Crystal, Space group, Case, Functional, Result, observed
CrVCN, P4/mmm, -, LDA, computed E_g 0.00 eV, -
AlGa₂N₂P, I4̄m2, -, SevenNet-0 (machine-learned potential), "elastic constant C44 54.63 GPa; Poisson's ratio (Voigt–Reuss–Hill average) 0.322; hardness (Vickers, empirical estimate) 6.619 GPa; longitudinal sound speed in the polycrystalline material 6.168 km s⁻¹; v_t (polycrystal) 3.157 km s⁻¹; Debye temperature from elastic constants 435.0 K", -
ordered Mg₀.₇₅Zn₀.₂₅O, Pm3̄m, under biaxial strain of -1% in the (001) plane, PBEsol on HSE06 bands+SOC, "directionally averaged electron mobility at 300 K 296.5 cm²/(V s); mean electron mobility in the plane of strain at 300 K 301.6 cm²/(V s); electron mobility μ_⊥ (perpendicular to the strained plane, T = 300 K) 286.2 cm²/(V s)", -
RbLa2CuTe4, Cmcm, -, r2SCAN, total magnetic moment per atom 0.00 μB per atom, -
Cd3ZnS4, P-4m2, -, PBEsol, elastic constant C13 57.99 GPa; elastic constant C33 83.18 GPa; elastic constant C44 28.71 GPa; Poisson's ratio (Voigt–Reuss–Hill average) 0.360; longitudinal sound speed in the polycrystalline material 4.421 km s⁻¹; v_t (polycrystal) 2.069 km s⁻¹, -
Li₄HCl₃, Pm3̄m, -, PBE, electron effective mass m* 0.54 m₀, -
SrMg₂Al₂N₄, P4/m, -, r2SCAN, theoretical density 3.69 g cm⁻³; decomposition energy (negative if stable) -40 meV atom⁻¹; energy of cohesion 4.78 eV atom⁻¹, -
RbTi₂N₃, P3̄m1, -, PBEsol, atomic volume 12.0 Å³/atom, -
calcite-type ScBO3, R-3c, -, "PBEsol, fully quasi-harmonic", "mean linear thermal expansion coefficient at 300 K (full QHA, PBEsol) 5.3 ppm/K", "linear thermal expansion coefficient = 1.24 10⁻⁶/K (calcite type, in the basal plane, 298 K)"
ReO3-type ScF₃, -, -, r2SCAN, ΔH_f -4.25 eV atom⁻¹, formation enthalpy = -1629.2 kJ/mol (298 K)
LiGaSTe, P3m1, -, LDA, DOS near E_F (about ±0.2 eV) 0.254 states/eV per atom; Fermi-surface average of v_F 4.919 10⁵ m/s, -
cubic BAs, -, "uniaxially strained by +2.4% along [001], zero transverse strain", PBEsol, strain energy per atom 6.581 meV atom⁻¹; axial stress under uniaxial loading (tensile positive) 6.479 GPa, -
cubic V₃Si, -, 3 GPa, PBE, atomic volume 12.8 Å³/atom, V3Si (Pm-3n) at ambient pressure: volume = 13.03 Å³/atom (diffraction)
MgCoRuSn, F-43m, -, r2SCAN, computed E_g 0.00 eV, -
Li₂MnVF₆, R3, element: V, PBEsol+U+V, average U value from linear response theory 5.88 eV; metal–ligand Hubbard ⟨V⟩ (LR) 1.32 eV; d-state share of the valence band edge calculated with PBEsol+U+V 85 %, -
V₃S₄, C2/m, -, r2SCAN, ΔH_f -1.30 eV atom⁻¹, -
KReP₂, P6₃/mmc, -, derived from G0W0@r2SCAN, computed fundamental band gap from G₀W₀ 1.26 eV, -
NaVF3, Imma, -, r2SCAN+U, theoretical density 3.48 g cm⁻³; decomposition energy (negative if stable) 16 meV atom⁻¹, -
KLiBeF₄, P6₃, -, r2SCAN, theoretical density 2.32 g cm⁻³; decomposition energy (negative if stable) -1 meV atom⁻¹; energy of cohesion 4.72 eV atom⁻¹, -
Zr₃WN₄, Pm3̄m, -, PET-OMat-S (machine-learned potential), ΔH_f -1.30 eV atom⁻¹, -
Ge5Si3, P3m1, -2.4% uniaxial strain along [11-20], LDA, lowest zone-centre optic mode frequency (negative when imaginary) 55.83 cm^-1, -
RhAsI, P3m1, "2D form, 3-layer", PBE+D3(BJ), cleavage energy E_cl 0.83 J/m^2, -
HfTiH₃, Pma2, -, r2SCAN, "ω_max(Γ) without LO-TO splitting 1376 cm^-1; lowest optic-mode frequency ω_opt,min 119 cm^-1; H vibrational wavenumber (in phase with its own images) 1229 cm^-1", -
BeZnSeTe, R3m, under uniaxial strain of +2% in the [0001] direction, PBEsol on HSE06 bands+SOC, "directionally averaged electron mobility at 300 K 809.8 cm²/(V s); electron mobility along the stress direction at 300 K 846.4 cm²/(V s); average electron mobility perpendicular to the stress at 300 K 791.6 cm²/(V s); μ_p at 300 K (isotropic average) 238.2 cm²/(V s); hole mobility parallel to the applied stress at 300 K 84.52 cm²/(V s); μ_p (⊥ stress, avg., 300 K) 315.1 cm²/(V s)", -
zinc-blende GaP, F4̄3m, -, PBEsol, atomic volume 20.1 Å³/atom, volume = 20.24 Å³/atom (diffraction)
AlRhO3, P63/mmc, -, "r2SCAN, averaged at 300 K", average hole effective mass 6.10 m₀, -
A15 Nb₃Ir, -, -, PBE, DOS near E_F (about ±0.2 eV) 0.659 states/eV per atom, -
(101̄0) alpha-Ta₂C surface, -, 5.4 Å thick film, r2SCAN, surface energy per unit area 3.74 J/m^2, -
LiYTe₂, I4̄2d, -, HSEsol, ΔH_f -1.26 eV atom⁻¹, -
Au3P2, R-3m, -, r2SCAN, atomic volume 19.6 Å³/atom, -
defect chalcopyrite ZnGa₂Te₄, I4̄, -, r2SCAN+rVV10, low-frequency dielectric constant 11.6, -
YOI, P4/nmm, -, QSGW with the vertex, fundamental gap from vertex-corrected quasiparticle self-consistent GW 5.54 eV; vertex-corrected QSGW direct band gap 5.84 eV, -